DFT results

Formula, Space group, Functional, Remark, Result, observed
ordered ZnZr₀.₅Ti₀.₅Te₃, "Pm, no. 6", r2SCAN+rVV10, -, ρ_calc 6.02 g/cm^3; decomposition energy (negative if stable) 33 meV atom⁻¹; E_coh per atom 3.68 eV atom⁻¹; total DOS at the Fermi energy 0.17 per eV per atom, -
cubic Na₃SbSe₄, -, DFT (PBEsol), -, ρ_calc 4.133 g/cm^3; mean nearest-neighbour (NN) spacing 2.708 angstrom; a-axis length 7.412 angstrom; d_avg (Se site to first-shell neighbours) 2.505 angstrom, a = 7.501 Å (diffraction)
PbMg₄SiO₈, "P3m1, no. 156", hybrid DFT (HSE06), -, ρ_calc 4.742 g/cm^3; mean nearest-neighbour (NN) spacing 1.882 angstrom; a-axis length 6.058 angstrom; lattice parameter c 5.074 angstrom; average Pb-site bond length (4 nearest neighbors) 2.034 angstrom, -
amorphous Co70B30, -, DFT (r2SCAN), a learned potential made the glass, volumetric mass density 8.079 g/cm^3; mean coordination number (MCN) 12.005; mean nearest-neighbour bond distance 2.349 angstrom; energy of formation -0.010 eV atom⁻¹, -
SnFeTaLi, "F4̄3m, no. 216", DFT (r2SCAN), -, ρ_calc 10.56 g/cm^3; mean nearest-neighbour (NN) spacing 2.645 angstrom; a-axis length 6.108 angstrom; mean Ta–neighbor distance (8 nearest neighbors) 2.645 angstrom, -
"melt-quenched amorphous SiLaSrON (33.9 at.% Si, 5.4 at.% La, 2.1 at.% Sr, 19.9 at.% O and 38.7 at.% N)", -, r2SCAN+rVV10, a learned potential made the glass, volumetric mass density 3.569 g/cm^3; elastic modulus 144.829 GPa; mean cation coordination number 4.504; mean nearest-neighbour bond distance 1.960 angstrom; energy of formation -1.796 eV atom⁻¹, -
HgS, P42/mnm, r2SCAN+rVV10, -, ρ_calc 7.20 g/cm^3, "HgS (cinnabar, P3121): density 8.09 g/cm³"
Ta₃TlO₉, "P2₁/m, no. 11", DFT (r2SCAN), -, ρ_calc 8.97 g/cm^3; decomposition energy (negative if stable) 25 meV atom⁻¹; E_coh per atom 6.60 eV atom⁻¹, -
GaCo₈Fe₄Si₃, "R3̄m, no. 166", DFT (r2SCAN), -, ρ_calc 7.96 g/cm^3; decomposition energy (negative if stable) -3 meV atom⁻¹; E_coh per atom 4.97 eV atom⁻¹; total DOS at the Fermi energy 0.15 per eV per atom, -
melt-quenched amorphous hafnium zirconium lanthanum oxide (Hf₀.₈₂Zr₀.₁La₀.₀₈O₁.₉₆), -, r2SCAN+rVV10, a learned potential made the glass, density d 8.91 g/cm^3, -
ZnMg₂O₃, "P3̄m1, no. 164", DFT (r2SCAN), -, ρ_calc 4.75 g/cm^3; decomposition energy (negative if stable) 34 meV atom⁻¹; E_coh per atom 4.73 eV atom⁻¹, -
"melt-quenched amorphous As-Se-Ge (34 at.% Se and 20 at.% Ge, balance As)", -, r2SCAN+rVV10, a learned potential made the glass, density d 4.59 g/cm^3, -